Simulation summary

an estimate of Ce³⁺'s light (r2SCAN+U ΔSCF and a learned potential's force constants, scaled to measurement) gives LaLuO3 (Ibca) a predicted energy of the 5d–4f luminescence of Ce³⁺ of 1.84 eV.
an estimate of Ce³⁺'s light (r2SCAN+U ΔSCF and a learned potential's force constants, scaled to measurement) gives SrAlSiN3 (Pmc21) a predicted energy of the 5d–4f luminescence of Ce³⁺ of 2.29 eV.
an estimate of Ce³⁺'s light (PBEsol ΔSCF and a learned potential's force constants, scaled to measurement) gives BaMg₂GaAlN₄ (I-4) a predicted energy of the 5d–4f luminescence of Ce³⁺ of 2.27 eV.
an estimate of Ce³⁺'s light (r2SCAN+U ΔSCF and a learned potential's force constants, scaled to measurement) gives CsGdSiS₄ (P2₁2₁2₁) a predicted energy of the 5d–4f luminescence of Ce³⁺ of 2.67 eV.